Calculated properties

We ran r2SCAN+rVV10 with HSE06 band edges on R-3c TeO3(11-20) on I4/mmm Ba4Sb2O(001) and found that its valence offset (film less substrate) is -3.64 eV and its conduction offset (film less substrate) is -1.45 eV. When Fe as an interstitial at the interface of SiO2 on 4H-SiC(0001) (1.74×10¹⁴ per cm²) is calculated with r2SCAN (remark: an idealized interface; this method failed its lab check), the segregation energy (from the interior of 4H-SiC) is -2.28 eV. When Ba2GaSnN in P21/m is calculated with r2SCAN+rVV10, the interband ε2 (0.5 eV) is 0.81, the interband ε2 (0.75 eV) is 7.9, the interband ε2 (1 eV) is 14, the interband ε2 (1.25 eV) is 9.9, the interband ε2 (1.5 eV) is 8.8 and the interband ε2 (2 eV) is 8.8. When sphene (CaTiSiO5) in C2/c is calculated with vdW-DF3-opt2, the volume is 11.5 Å³/atom. Measurements on CaTiSiO5 (C2/c) find a volume of 11.43 Å³/atom (diffraction).